1. Ti2Sb (space group Pnma): DFT (r2SCAN) unscreened Drude plasma frequency ħω_p 2.69 eV, lowest principal unscreened plasma frequency 2.37 eV, position of the lowest plasmon resonance 17.55 eV, total solar absorptance of an opaque surface 46 %, visible transmittance T_vis at a film thickness of 10 nm 25 %, width of the hyperbolic region 0.00 eV
2. ScSe2 (space group C2/m): hybrid DFT (HSE06) calculated band gap 0.9 eV
3. Y2Ga3Sn (space group Pmm2): DFT (r2SCAN) C_abs/V of a small sphere in water (400–700 nm) 14 μm²/μm³, C_abs/V of a small sphere in water (700–1350 nm) 3.1 μm²/μm³
4. Pb3Ru3O10 (space group Imm2), neutral O vacancy: DFT (r2SCAN) vacancy-induced Δμ_tot -0.84 μ_B
5. FeOSe (space group P21/c): DFT (r2SCAN) Se rms displacement from equilibrium along a, ⟨u_a²⟩^(1/2), at 298 K 0.084 Å, u_rms(Se) along b at 298 K 0.077 Å, r.m.s. amplitude of thermal vibration of Se along the c-axis at T = 298 K 0.086 Å
6. ScHf2Co (space group Pnma): DFT (r2SCAN) real part of the dielectric function at 633 nm 0.31, imaginary relative permittivity (2nk) at 633 nm 24
7. normal spinel Al2MgO4, on the r2SCAN structure: RPA bulk modulus 203 GPa [expt.: bulk modulus 196 GPa (spinel, from single-crystal elastic constants)]
8. SnSSe (space group P3m1): DFT (LDA) (remark: doubtful: it includes the strain energy of another functional's geometry) formation energy -0.4 eV atom⁻¹
9. CdMgO2 (space group Cm), In atom occupying a Cd lattice site, site 2a at 0.51 0 0.51, in the growth that favours it most: r2SCAN with HSE06 band edges defect formation enthalpy with the Fermi energy at midgap -1.07 eV
10. CuPS4 (space group P-1): PET-OMAD-S+D3(BJ) (machine-learned potential) bulk modulus 22 GPa
11. Fr3Cs3H2F4 (space group C2/m): DFT (PBEsol) bulk modulus 18 GPa
12. LiNa2P (space group P63/mmc): r2SCAN shifted to the HSE06 gap n(E ⊥ c) at 589 nm 2.77, n_c(589 nm) 3.11
13. amorphous silver-antimony-selenium-sulfur (20 at.% Ag, 23 at.% Sb, 7 at.% Se and 50 at.% S): r2SCAN+rVV10 (remark: a learned potential made the glass) vibrational specific heat (harmonic, T = 500 K) 0.342 J g⁻¹ K⁻¹, vibrational specific heat (harmonic, T = 600 K) 0.344 J g⁻¹ K⁻¹
14. Au2SrF8 (space group Pnnm): DFT (r2SCAN) E_hull 20 meV per atom, cohesive energy of the solid 3.49 eV atom⁻¹, density ρ 5.72 g/cc, formation energy per atom including spin-orbit coupling -2.086 eV atom⁻¹
15. Cu4Pt2Pd5 (space group C2/m): DFT (r2SCAN) ⟨V_Bader⟩(Pd) 14.9 Å^3, ⟨V_Bader⟩(Pt) 17.0 Å^3, ⟨V_Bader⟩(Cu) 10.9 Å^3
16. LiKS, film, in (100) orientation,, about 13 Å thick, with Rb for the outermost K: HISS+SOC E_vac − E_VBM 4.7 eV
17. SnInAl2Cu2Sc2 (space group Cmmm), +1.5% biaxial strain in the (100) plane: DFT (PBEsol) N(E) within ~0.2 eV of E_F 0.449 states/eV per atom, energy relative to the unstrained structure 3.732 meV per atom, average in-plane normal stress (+ tensile, − compressive) 2.254 GPa
18. HoB2 (space group P6/mmm): DFT (r2SCAN) Ho 5d electron count per atom (filled states) 2.0, mean energy of the filled holmium 5d states measured from the Fermi level -2.95 eV, B 2p electron count per atom (filled states) 2.4, mean energy of the filled boron 2p states measured from the Fermi level -3.01 eV
19. Zn11IrLa (space group P-1), neutral Ir on the Zn site (next to 10 Zn), 26-atom cell, from the pure elements: DFT (PBEsol) formation energy -0.6 eV
20. AgPt4Ba (space group F-43m): MN15-L N(E) within ~0.2 eV of E_F 0.474 states/eV per atom
21. PuOI (space group P4/nmm): rev-vdW-DF2 formation energy -2.7 eV atom⁻¹
22. Cu3Au-type Pt3V: BEEF-vdW average volume per atom 15 Å³/atom [expt.: volume 14.49 Å³/atom (diffraction)]
23. Pd8SiGe3 (space group I4mm): DFT (r2SCAN) formation energy -0.5 eV atom⁻¹
24. Cd2HgO3 (space group R-3m): hybrid DFT (HSE06) ω_max(Γ) in HSE06 without LO-TO splitting 673 cm⁻¹, Raman scattering efficiency of the strongest peak above 50 cm⁻¹ (HSE06) 1521.8 10⁻⁹ per cm and steradian, total Raman scattering efficiency above 50 cm⁻¹ (HSE06, LO modes excluded) 1948.7 10⁻⁹ per cm and steradian, area of the most intense Raman band as a percentage of the total spectral area (HSE06) 78 %, position of the strongest Raman peak (HSE06) 663 cm⁻¹